Crystal	Space group	Functional	Result	measured
Ca2(O2)F5	Cmmm	r2SCAN shifted to the HSE06 gap	refractive index n (λ → ∞) 1.83; ε_inf 3.35; refractive index at 589 nm 2.38; long-wavelength birefringence 0.684; birefringence at 589 nm 1.395; photon energy hν at the 1 per micron onset of direct absorption 1.32 eV	-
Ca2AgPuO6	No. 12	r2SCAN shifted to the HSE06 gap	refractive index n (λ → ∞) 2.47; ε_inf 6.10; refractive index at 589 nm 2.21; long-wavelength birefringence 0.370; birefringence at 589 nm 0.212; photon energy hν at the 1 per micron onset of direct absorption 1.73 eV	-
BaCu4VO(PO4)4	No. 90	r2SCAN+U shifted to the HSE06 gap	refractive index n (λ → ∞) 1.81; ε_inf 3.27; refractive index at 589 nm 1.86; long-wavelength birefringence 0.009; birefringence at 589 nm 0.005; Abbe no. 18	-
La17Al4Si9N33	No. 216	r2SCAN shifted to the HSE06 gap	refractive index n (λ → ∞) 2.44; ε_inf 5.98; refractive index at 589 nm 2.58; photon energy hν at the 1 per micron onset of direct absorption 2.91 eV; calculated absorption onset relative to the band gap 0.23 eV; photon energy hν at the 10 per micron onset of direct absorption 3.55 eV	-
Ba7Nb(BO3)6	R-3	r2SCAN shifted to the HSE06 gap	refractive index n (λ → ∞) 1.76; ε_inf 3.10; refractive index at 589 nm 1.79; long-wavelength birefringence 0.011; birefringence at 589 nm 0.011; photon energy hν at the 1 per micron onset of direct absorption 4.45 eV	-
Sc2GeI2	No. 166	r2SCAN+rVV10 shifted to the HSE06 gap	refractive index n (λ → ∞) 3.41; ε_inf 11.6; refractive index at 589 nm 2.35; long-wavelength birefringence 0.669; birefringence at 589 nm 1.791; photon energy hν at the 1 per micron onset of direct absorption 1.18 eV	-
Ca10Si3O12(SO4)3F2	No. 174	r2SCAN shifted to the HSE06 gap	refractive index n (λ → ∞) 1.66; ε_inf 2.76; refractive index at 589 nm 1.68; long-wavelength birefringence 0.009; birefringence at 589 nm 0.010; Abbe no. 68	-
BaPbI4	C2/m	r2SCAN shifted to the HSE06 gap+SOC	refractive index n (λ → ∞) 2.18; ε_inf 4.77; refractive index at 589 nm 2.36; long-wavelength birefringence 0.087; birefringence at 589 nm 0.132; Abbe no. 7.5	-
KLaSiTe4	No. 4	r2SCAN+rVV10 shifted to the HSE06 gap	refractive index n (λ → ∞) 2.62; ε_inf 6.86; refractive index at 589 nm 3.00; long-wavelength birefringence 0.152; birefringence at 589 nm 0.342; photon energy hν at the 1 per micron onset of direct absorption 2.16 eV	-
Tb6NiBr10	No. 2	r2SCAN+rVV10 shifted to the HSE06 gap	refractive index n (λ → ∞) 2.68; ε_inf 7.19; refractive index at 589 nm 1.74; long-wavelength birefringence 0.164; birefringence at 589 nm 0.246; photon energy hν at the 1 per micron onset of direct absorption 0.90 eV	-
ZnTiV(PO4)3	Cc	r2SCAN+U shifted to the HSE06 gap	refractive index n (λ → ∞) 1.81; ε_inf 3.29; refractive index at 589 nm 1.88; long-wavelength birefringence 0.067; birefringence at 589 nm 0.105; photon energy hν at the 1 per micron onset of direct absorption 2.68 eV	-
Zn2SnO4	Cmmm	r2SCAN shifted to the HSE06 gap	refractive index n (λ → ∞) 1.97; ε_inf 3.88; refractive index at 589 nm 2.04; long-wavelength birefringence 0.057; birefringence at 589 nm 0.027; photon energy hν at the 1 per micron onset of direct absorption 2.64 eV	Zn2SnO4 (Fd-3m): refractive index 2, electronic permittivity 4.13 (film, optical reflectance)
Rb6AgCl5	No. 12	r2SCAN+rVV10 shifted to the HSE06 gap	refractive index n (λ → ∞) 1.70; ε_inf 2.88; refractive index at 589 nm 1.78; long-wavelength birefringence 0.002; birefringence at 589 nm 0.005; Abbe no. 8.9	-
Ag2CdSiTe2Se2	No. 42	r2SCAN+rVV10 shifted to the HSE06 gap	refractive index n (λ → ∞) 2.81; ε_inf 7.88; refractive index at 589 nm 3.06; long-wavelength birefringence 0.108; birefringence at 589 nm 0.495; photon energy hν at the 1 per micron onset of direct absorption 1.30 eV	-
Bi6MnSe10	No. 166	r2SCAN+rVV10 shifted to the HSE06 gap	refractive index n (λ → ∞) 3.94; ε_inf 15.6; refractive index at 589 nm 5.38; long-wavelength birefringence 0.142; birefringence at 589 nm 0.754; photon energy hν at the 1 per micron onset of direct absorption 1.36 eV	-
Li2SrGeO4	No. 152	r2SCAN shifted to the HSE06 gap	refractive index n (λ → ∞) 1.71; ε_inf 2.93; refractive index at 589 nm 1.73; long-wavelength birefringence 0.002; birefringence at 589 nm 0.003; Abbe no. 52	-
C16H14F3NO3	No. 2	r2SCAN+rVV10 shifted to the HSE06 gap	refractive index n (λ → ∞) 1.69; ε_inf 2.85; refractive index at 589 nm 1.72; long-wavelength birefringence 0.255; birefringence at 589 nm 0.286; Abbe no. 29	-
C40H28MnN2O6	No. 2	r2SCAN+rVV10 shifted to the HSE06 gap	refractive index n (λ → ∞) 1.88; ε_inf 3.52; refractive index at 589 nm 1.99; long-wavelength birefringence 0.485; birefringence at 589 nm 0.644; photon energy hν at the 1 per micron onset of direct absorption 2.91 eV	-
K2LaSmSe4	No. 10	r2SCAN+rVV10 shifted to the HSE06 gap	refractive index n (λ → ∞) 2.27; ε_inf 5.17; refractive index at 589 nm 2.43; long-wavelength birefringence 0.134; birefringence at 589 nm 0.183; Abbe no. 10	-
ZnGa2Te4	No. 111	r2SCAN shifted to the HSE06 gap+SOC	refractive index n (λ → ∞) 3.02; ε_inf 9.09; refractive index at 589 nm 3.51; long-wavelength birefringence 0.041; birefringence at 589 nm 0.058; photon energy hν at the 1 per micron onset of direct absorption 1.36 eV	-